Simulation summary

Pb2TcF8 in C2/m / r2SCAN / EFG Vzz (Pb) 16.5 ×10²¹ V/m² / Pb quadrupolar asymmetry parameter ηQ 0.85 / EFG Vzz (Tc) -6.76 ×10²¹ V/m² / Tc quadrupolar asymmetry parameter ηQ 0.06 / magnitude of the Tc quadrupole coupling constant 21.1 MHz / max. NQR freq. (Tc) 3.51 MHz
LiIO3 in P63, -0.8% biaxial strain in the (0001) plane / PET-OMAD-S+D3(BJ) (machine-learned potential) / lowest zone-center optical phonon frequency (negative if imaginary) 153.9 cm^-1 / Tr(κL)/3 at 300 K 3.824 W m⁻¹ K⁻¹ / κph(300 K) perpendicular to the c axis 3.427 W m⁻¹ K⁻¹ / κph ∥ c at 300 K 4.617 W m⁻¹ K⁻¹ / average lattice thermal conductivity of the isotopically pure crystal at 300 K 3.830 W m⁻¹ K⁻¹ [lab value: unstrained LiIO3 (P63): thermal conductivity = 0.65 W/(m K) (along c, 298 K); unstrained LiIO3 (α, P63): thermal conductivity = 0.65 W/(m K) (single crystal, along c), thermal conductivity = 1.27 W/(m K) (single crystal, in the basal plane)]
HgAl2TeSe3 in P1 / r2SCAN+rVV10 / E above hull 43 meV atom⁻¹ / atomisation energy per atom 3.41 eV per atom / volumetric mass density 5.39 g/cc / DFT+SOC formation energy -0.716 eV per atom
CaMgIn in P4/nmm / r2SCAN (remark: doubtful) / electronic density of states near the Fermi level (within about 0.2 eV) 0.398 states/eV per atom
Pd6Zn5Si in Immm / r2SCAN / CIELAB lightness L* 78 / a* coordinate in CIELAB color space 4 / b* coordinate in CIELAB colour space 13 / metric chroma C*ab 13
Bi2PdZrO6 in C2, v_O, Wyckoff position 4c at (0.09, 0.2, 0.3), growth conditions giving the defect its lowest formation energy / r2SCAN with HSE06 band edges (remark: further charges may be stable) / formation energy at the VBM for charge state +2 -1.17 eV / formation energy at the VBM for charge state +1 0.39 eV / formation energy at the VBM for charge state 0 1.79 eV
Ni5Si2 in Cccm / r2SCAN / bulk modulus K 220 GPa
HfO2 (hafnium oxide) in Pmn2_1, (100) surface, 3.4 Å thick film / HSE06+BSE / Eb (lowest direct exciton) 1.982 eV / lowest bright exciton energy 3.690 eV
PbCuP2O7 in P2_1/c, absolute temperature 600 K / r2SCAN / median mean free path Λ of thermal energy carriers 5.4 nm / thermal-conductivity-weighted median phonon group velocity 1.8 km s⁻¹ / median τ of heat-carrying phonons 3.1 ps
Ba2NpPuO6 in C2/m / r2SCAN+U / maximum spin moment within an atomic sphere 3.57 μB
Mn8Ge in Fmmm / r2SCAN / mean atomic volume 15 A^3/atom
CaThAu2Sn2 in P-4m2 / r2SCAN / formation energy from the elements -0.8 eV per atom
Bi2CuMnO6 in C2/m / r2SCAN+U / mean atomic volume 12 A^3/atom
Sr2LaF7 in R3m / r2SCAN / shortest La–F distance 2.36 Å / shortest Sr–F distance 2.37 Å / shortest F–F distance 2.44 Å
Sr3Pt7Ag2 in R-3m / r2SCAN / electronic density of states at the Fermi level N(EF) 0.50 per eV per atom
Sc2HfSe4 in Cmmm / PBEsol / lowest zone-center optical phonon frequency (negative if imaginary) 70.83 cm^-1 / electron-phonon coupling constant λ 0.588 / electronic mean free path ℓ at 300 K 3.523 nm
Sb3Se4 in C2/m / vdW-DF-cx / magnetic moment 0.0 μ_B/atom
Y2ZnIn in P4/mmm / r2SCAN / ⟨q_Bader⟩(Y) 1.44 e / ⟨q_Bader⟩(Zn) -1.45 e / ⟨q_Bader⟩(In) -1.43 e
Sc2Rh5ZnB2 in P4/mbm / anisotropic Eliashberg theory in r2SCAN / anisotropic Eliashberg Tc with the r2SCAN functional (incl. SOC correction, if any) 0.0 K
Ba3Rh4Cu2 in C2/m / r2SCAN / relative change in magnetic moment per unit volumetric strain, (dM/M)/(dV/V) 3.45 / bulk modulus B 67.0 GPa
(0001) Ge2TeSe surface in R-3m, outermost layer a half-occupied layer of Ge, subsurface Te, from the bulk band edges / HSE06 / surface electron affinity 3.8 eV
Gd5O4(SeO3)2Br3 in C2/m / r2SCAN / per-axis rms displacement of Gd atoms from equilibrium at 298 K 0.080 Å / per-axis rms displacement of Se atoms from equilibrium at 298 K 0.085 Å / per-axis rms displacement of Br atoms from equilibrium at 298 K 0.134 Å / per-axis rms displacement of O atoms from equilibrium at 298 K 0.116 Å
Ba2ScZrO6 in Fm-3m / r2SCAN / electronic density of states near the Fermi level (within about 0.2 eV) 0.704 states/eV per atom / VRH shear modulus G 80.04 GPa / Hill Young's modulus EH 202.2 GPa / C11 272.3 GPa / C12 76.92 GPa / C44 70.04 GPa
Ba2Pd4CuSn3 in P-4m2 / r2SCAN / bare Drude plasma energy 4.37 eV / minimum unscreened plasma energy over polarizations 3.01 eV / first (lowest) plasmon energy 11.18 eV / −Re(ε)/Im(ε) at a wavelength of 633 nm 0.54 / solar-weighted absorptance of an optically thick sample 38 % / visible transmittance T_vis at a film thickness of 10 nm 43 %